First-principles data

- Ba3 Ca1 La2 Te6 (C2/m, No. 12): r²SCAN+rVV10 energy above hull 33 meV/atom, cohesive energy 4.66 eV/atom, states at Fermi level 0.40 per eV per atom, unenhanced Sommerfeld coefficient 11.2 mJ/(mol K²), density 5.52 g/cm³, formation energy with spin-orbit coupling -1.953 eV/atom
- Al1 Cu1 Pd1 Sc1 (F-43m, No. 216): DFT-r2SCAN energy above hull 21 meV/atom, cohesive energy 4.58 eV/atom, states at Fermi level 0.49 per eV per atom, unenhanced Sommerfeld coefficient 4.64 mJ/(mol K²), density 6.53 g/cm³
- Lu2Ge2O7 (P41212): DFT-r2SCAN isochoric heat capacity (50 K) 36 J/(mol K), isochoric heat capacity (100 K) 92 J/(mol K), isochoric heat capacity (200 K) 165 J/(mol K), isochoric heat capacity (298 K) 205 J/(mol K), isochoric heat capacity (600 K) 251 J/(mol K), isochoric heat capacity (1000 K) 265 J/(mol K) [measured: heat capacity 220 J/(mol K) (polycrystal, 298 K, DSC at 350-1000 K)]
- Hf4Ru12C3 (P4/mmm): DFT-r2SCAN energy above hull 64 meV/atom, cohesive energy 6.89 eV/atom, states at Fermi level 0.52 per eV per atom, unenhanced Sommerfeld coefficient 23.4 mJ/(mol K²), density 12.47 g/cm³, formation energy with spin-orbit coupling -0.369 eV/atom